Simulation summary

We ran G₀W₀@r2SCAN, with the vacuum from r2SCAN on the (10-10) surface plane of wurtzite GaN in P63mc, no. 186 and found that its surface IP (G0W0) is 6.97 eV and its surface G0W0 electron affinity is 3.47 eV. Experimentally, it has a surface electron affinity of 4.06 eV ((10-10) face, scanning tunnelling spectroscopy in vacuum). Experimentally, GaN (P63mc) has a surface ionisation energy of 7.5 eV (p-type; sum of electron affinity and band gap).